Calculated properties

| crystal | symmetry | system | observed | functional | remark | formation energy per atom [eV per atom] |
|---|---|---|---|---|---|---|
| Li11NiV3O10F5 | C2 | - | - | r²SCAN+U | - | -2.61 |
| intermetallic Ag3ZnAl6 | P-3m1, #164 | - | - | r²SCAN | - | 0.01 |
| intermetallic TiPdCu | Pnma, #62 | - | - | r²SCAN | - | -0.46 |
| chromium(II) orthosilicate | Fddd, #70 | - | - | SCAN | - | -2.36 |
| La3Rh3Sn | Cmcm | - | - | r²SCAN | - | -0.80 |
| intermetallic BaMg3Au2 | P6/mmm, #191 | - | - | r²SCAN | - | -0.56 |
| SrMgSbI | R-3m, #166 | - | - | r²SCAN+rVV10 | - | -1.30 |
| rubidium potassium sodium antimonide RbKNaSb | P6_3mc, #186 | - | - | GGA-PBEsol | - | -0.42 |
| intermetallic Au3Zn | I4/mmm, #139 | - | - | r²SCAN | - | -0.13 |
| In0.75Rh0.25N | P6_3mc, #186 | random solid solution | - | r²SCAN | - | 0.23 |
| rubidium thallium protactinium selenide Rb2TlPa3Se8 | Cm, #8 | - | - | r²SCAN+rVV10 | - | -1.42 |
| cerium nickel boride CeNi12B6 | Cmc2_1, #36 | - | - | r²SCAN | - | -0.40 |
| intermetallic Co2Pt3Cu7 | Cmmm, #65 | - | - | HSE | doubtful: it includes the strain energy of another functional's geometry | -0.19 |
| α-Sr3(PO4)2 | R-3m | - | formation enthalpy = -985.4 kcal/mol (298 K) | r²SCAN | - | -3.17 |
| Sr4AsSe2I | P2/m, #10 | - | - | r²SCAN+rVV10 | - | -1.99 |
| scandium gallium oxide Sc6Ga2O | Fm-3m, #225 | - | - | GGA-PBEsol | - | -1.03 |
| Pb2Nb2O3(SeO3)4 | C2/c | - | - | HSE | - | -1.47 |
| potassium indium tin germanide KInSn2Ge3 | Cmc2_1, #36 | - | - | r²SCAN | - | -0.14 |
| anatase-type tin dioxide | I4_1/amd, #141 | - | SnO2 (tetragonal, P42/mnm): formation enthalpy = -577.6 kJ/mol, or -1.995 eV/atom (298.15 K) | PBEsol+D3(BJ) | doubtful: it includes the strain energy of another functional's geometry | -1.76 |
| zinc-blende manganese selenide | F-43m, #216 | - | MnSe (Fm-3m): formation enthalpy = -0.811 eV per atom (at 298 K, by Knudsen effusion) | r²SCAN | - | -0.94 |
| Gd3NiAg2 | P4/mmm | - | - | GGA-PBEsol | - | -0.31 |
| rubidium palladium fluoride Rb2PdF6 | P-3m1, #164 | - | - | HSE | - | -2.20 |
| GeSiAs2 | P3m1 | - | - | r²SCAN+D4 | - | -0.06 |
| intermetallic Cu3Al | P6_3/mmc, #194 | - | Cu3Al (phase not stated): formation enthalpy = -16.8 kcal/mol (298 K) | MS-PBEl | - | -0.23 |
| Na2AuCoO4 | Amm2 | - | - | GGA-PBEsol | not the ground state | -1.00 |
| Rb2PaTaO6 | P4mm | - | - | r²SCAN | - | -3.09 |
| intermetallic TiMn2Ga5 | I4/mmm, #139 | - | - | r²SCAN | - | -0.31 |
| hafnium zirconium ruthenium telluride HfZrRuTe | P4/nmm, #129 | - | - | r²SCAN | - | -0.40 |
| intermetallic Sr3Mg11 | Immm, #71 | - | - | r²SCAN | - | -0.02 |
| Ba4Si3GeO12 | P1, #1 | - | - | MACE-MPA-0 (machine-learned potential) | - | -2.95 |
| tungsten molybdenum selenide WMo3Se8 | Cm, #8 | - | - | r²SCAN+D3(BJ) | doubtful: it includes the strain energy of another functional's geometry | -0.72 |
| intermetallic ZrMnRh2 | P4/mmm, #123 | - | - | r²SCAN | - | -0.77 |